Simulation summary

At the PBEsol level, In₂Ga₂AlAs₂Sb₃ (Cm, monoclinic) (remark: doubtful: the gap is so narrow that the bands may be crossed or inverted) shows a calculated band gap of 0.03 eV.
At the HSE06 level, SrInBr2Cl (P21/m) shows a calculated band gap of 3.54 eV.
According to r²SCAN+rVV10, CsK₂Ag₃P₂ (R-3m, rhombohedral) has a calculated band gap of 1.23 eV.
At the r²SCAN+rVV10 level, C₉H₁₈O₅ (P2₁, monoclinic) shows a calculated band gap of 5.58 eV.
According to HSE06, Tl₂NiF₆ (P4₂/mmc, tetragonal) has a calculated band gap of 3.28 eV.
According to HSE06, Sr8Mn3RuO16 (I4/mmm) has a calculated band gap of 0.00 eV.
According to HSE06, Nb₈Pt (Fmmm, orthorhombic) has a calculated band gap of 0.00 eV.
At the HSE06 level, Mo₂N (P-31m, trigonal) (fixed Nb₂N cell) shows a calculated band gap of 0.00 eV. In the lab, unstrained Mo2N (phase not stated) shows a band gap of 0 eV (a metal, no gap).
According to DD-RSH-CAM, BeSe (P-3m1, trigonal) (fixed BeS cell) has a calculated band gap of 3.69 eV. When unstrained BeSe (F-43m) is measured, the band gap is 4.0 eV.
At the HSE06 level, ordered K₀.₂Na₀.₈F (C2/m, monoclinic) shows a calculated band gap of 8.41 eV.
According to r²SCAN+rVV10, K2PdAs2Se6 (P-3) has a calculated band gap of 0.40 eV.
At the r2SCAN level, HfPtCu (Cmcm, orthorhombic) shows a calculated band gap of 0.00 eV.
At the HSE06 level, ScSiSe3 (R-3) shows a calculated band gap of 2.03 eV.
According to HSE12s, the (100) surface of Zr3SiO (Cmcm) (7.0 Å film) has a calculated band gap of 0.00 eV.
According to HSE06, Sr₂B₂O₅ (P2₁/c, monoclinic) has a calculated band gap of 6.09 eV.
According to HSE06, V₂S₅ (P1, triclinic) has a calculated band gap of 0.06 eV.
According to EV93, TaGe2 (P6222) has a calculated band gap of 0.00 eV. In experiments on TaGe2 (P6222), the band gap is 0 eV (C40, a metal, no gap).
At the HSE06 level, RbLa₂Cl₆ (C2/c, monoclinic) shows a calculated band gap of 0.00 eV.
At the r²SCAN+D3(BJ)-ATM+SOC level, the (101) surface of Sr4Mg3 (I4/mmm) (8.1 Å film) shows a calculated band gap of 0.00 eV.
According to r2SCAN, Lu₃Au₃Sb₄ (I-43d, cubic) has a calculated band gap of 0.79 eV.
According to HSE12s, MnCoPd2Ni8 (P-1) (+2.4% biaxial strain in the (001) plane) has a calculated band gap of 0.00 eV.
According to HSE06, K₂Mn(SO₄)₂·2H₂O (P-1, triclinic) (cell and ions relaxed in r2SCAN+U) has a calculated band gap of 5.89 eV.
At the PBEsol level, Ru₆In₅P (Immm, orthorhombic) (fixed Ru₆Al₅P cell) shows a calculated band gap of 0.00 eV.
According to DD-PBE0, ordered Sn₀.₁Si₀.₃Ge₀.₆ (Cm, monoclinic) (at 8 GPa) has a calculated band gap of 0.57 eV.
According to HSE06, Zn₃In₂Se₆ (R3, rhombohedral) has a calculated band gap of 1.89 eV.
According to SCAN+rVV10, CaZnOS (P63mc) has a calculated band gap of 3.37 eV. In the lab, it shows an optical gap of 4.5 eV (the peak of the host exciton's band, not its onset, at 10 K, by luminescence excitation spectroscopy, on a powder).
At the r2SCAN level, InGa3O6 (Cm) shows a calculated band gap of 2.30 eV. Experiment gives (In0.25Ga0.75)2O3 (alloy) a band gap of 4.55 eV (film).
According to B3LYP, La2CdPtO6 (R-3) (+2.4% uniaxial strain along [1-100]) has a calculated band gap of 3.74 eV.
At the LC-ωPBE+SOC level, TiSn3S6Se2 (R-3m) shows a calculated band gap of 5.39 eV.
At the GW (G₀W₀@r²SCAN) level, Lu4Zr3O12 (P1) shows a calculated band gap of 6.56 eV.
At the PBEsol level, Cs₂SiP₂ (Ibam, orthorhombic) shows a calculated band gap of 1.23 eV.
At the HSE06 level, Cu₂PuS₃ (P2₁/m, monoclinic) shows a calculated band gap of 0.20 eV.